γ''-NbNi3 (I4/mmm, no. 139)
functional: DFT (PBEsol)
volume per atom: 11.9 Å³ per atom
experimental value: volume 12.14 Å³/atom (diffraction)